DFT results

Formula & Symmetry & Case & Theory & Remark & Result & experiment \\
\hline
K2BaTa2O7 & I4/mmm & - & DFT (r2SCAN) & - & energy above the ground-state hull 0.0 meV/atom; atomization energy per atom 6.29 eV atom⁻¹; ρ$_{calc}$ 6.48 g/cc; ΔE$_f$ with SOC -2.989 eV atom⁻¹ & - \\
CuFe$_3$Ti$_4$ & P4/mmm & - & DFT (r2SCAN) & - & ε″ (interband, 3 eV) 20; ε″ (interband, 5 eV) 11 & - \\
SrCuO2(O2) & P-1 & - & hybrid DFT (HSE06) & - & largest sphere-integrated O moment magnitude 0.34 μB & - \\
2H-CuYO$_2$ & - & under biaxial strain of -1.2% in the (10-10) plane & DFT (r2SCAN) & - & unit cell dimension c 11.23 Å; ρ$_{calc}$ 5.061 g/cc; ⟨d$_{NN}$⟩ 1.918 Å; distance from copper to the closest atom in its first coordination shell 1.802 Å; distance from copper to the furthest atom in its first coordination sphere 1.802 Å; ε$_⊥$ (normal to the (10-10) plane) 1.024 % & unstrained CuYO2 (P63/mmc): a = 3.522, c = 11.42 Å (powder) \\
Mn$_3$CsO$_6$ & C2 & - & r²SCAN+U & - & formation enthalpy -2.0 eV atom⁻¹ & - \\
Ag$_3$MgY$_4$ & Im-3m & - & DFT (PBEsol) & - & average volume per atom 24 Å³/atom & - \\
ErHCl & R-3m & - & r²SCAN + SOC & The undoped crystal's own electrons and holes change the coefficient by 10 μV/K or more up to 10²⁰ per cm³ at 300 K, up to 10²⁰ at 600 K and up to 10²¹ at 900 K, and the second set's often at heavier doping and lower temperature too. Those values, of which some even have their sign reversed, hang on the overlap, and on giving electrons and holes the same relaxation time. r2SCAN can close a real gap. In the DFT code and without spin-orbit coupling, HSE06 gives these bands no gap & S$_{undoped}$(300 K) with DOS scattering 46 μV/K; S$_{undoped}$(600 K) with DOS scattering 89 μV/K; S$_{undoped}$(900 K) with DOS scattering 87 μV/K & - \\
a-Al$_{0.5}$N$_{0.5}$ & - & ytterbium-for-aluminum substitution & hybrid DFT (HSE06) & this method failed its lab check in oxides; a learned potential made the glass; the carrier often lies away from the defect & standard deviation over sites of the +1/0 transition level above the valence band edge 0.34 eV & - \\
Zn$_7$PdLa$_2$ & P-4m2 & - & DFT (r2SCAN) & - & ε″ (interband, 3 eV) 6.1; ε″ (interband, 5 eV) 7.7 & - \\
Ga$_3$Mg & Pmm2 & - & DFT (r2SCAN) & - & Ga 4s partial density of states at the Fermi level per eV per Ga atom 0.12; Ga 4p partial density of states at the Fermi level per eV per Ga atom 0.34 & - \\
Rh(100) deposited on BaMoO$_3$(100) & - & - & r²SCAN+rVV10 & - & work of separation 2.76 J m-2; d$_{min}$ (film–substrate) 2.11 Å; contact potential difference Φ(Rh) − Φ(BaMoO$_3$) 1.93 eV & - \\
LiNiTiP$_2$O$_8$ & P2$_1$/m & - & r²SCAN+U & - & average volume per atom 11 Å³/atom & - \\